DFT results

1. rutile titanium dioxide: DFT-r2SCAN EFG V_zz (Ti) -2.24 ×10²¹ V/m², electric field gradient asymmetry η at the titanium nucleus 0.34, Ti NQCC (absolute value) 13.4 MHz, frequency of the uppermost Ti NQR line 2.84 MHz, EFG V_zz (O) -2.60 ×10²¹ V/m², electric field gradient asymmetry η at the oxygen nucleus 0.93; vs measured: field gradient asymmetry 0.19 (for Ti, at room temperature, by nuclear magnetic resonance, on a powder), quadrupole coupling 13.8 MHz (for Ti, for ⁴⁹Ti, at room temperature, by nuclear magnetic resonance, on a powder)
2. In2Sn3Cl8 (C2/m): r2SCAN+rVV10 EFG V_zz (In) -2.92 ×10²¹ V/m², electric field gradient asymmetry η at the indium nucleus 0.10, In NQCC (absolute value) 54.4 MHz, frequency of the uppermost In NQR line 9.06 MHz
3. La3Pd4Ag2 (C2/m): DFT-r2SCAN EFG V_zz (Ag) 3.44 ×10²¹ V/m², electric field gradient asymmetry η at the silver nucleus 0.72
4. orthorhombic AlCoIrY2 (Imm2): DFT-r2SCAN EFG V_zz (Y) -7.24 ×10²¹ V/m², electric field gradient asymmetry η at the yttrium nucleus 0.62, EFG V_zz (Co) 2.79 ×10²¹ V/m², electric field gradient asymmetry η at the cobalt nucleus 0.52, Co NQCC (absolute value) 28.3 MHz, frequency of the uppermost Co NQR line 5.90 MHz
5. monoclinic AsCs2HSn (P2_1/m): r2SCAN+rVV10 EFG V_zz (H) 0.67 ×10²¹ V/m², electric field gradient asymmetry η at the hydrogen nucleus 0.08, H NQCC (absolute value) 0.047 MHz, frequency of the uppermost H NQR line 0.036 MHz
6. InSbTe3 (R3m): r2SCAN+rVV10 EFG V_zz (In) 4.33 ×10²¹ V/m², electric field gradient asymmetry η at the indium nucleus 0.00, In NQCC (absolute value) 80.7 MHz, frequency of the uppermost In NQR line 13.5 MHz, EFG V_zz (Sb) 0.37 ×10²¹ V/m², electric field gradient asymmetry η at the antimony nucleus 0.00
7. orthorhombic AuMgO2 (Cmmm): DFT-r2SCAN EFG V_zz (Mg) -1.47 ×10²¹ V/m², electric field gradient asymmetry η at the magnesium nucleus 0.34, Mg NQCC (absolute value) 7.06 MHz, frequency of the uppermost Mg NQR line 2.07 MHz
8. RbTaTe3 (P63/mmc): r2SCAN+rVV10 EFG V_zz (Rb) 0.97 ×10²¹ V/m², electric field gradient asymmetry η at the rubidium nucleus 0.00, Rb NQCC (absolute value) 3.12 MHz, frequency of the uppermost Rb NQR line 1.56 MHz, EFG V_zz (Ta) -14.7 ×10²¹ V/m², electric field gradient asymmetry η at the tantalum nucleus 0.00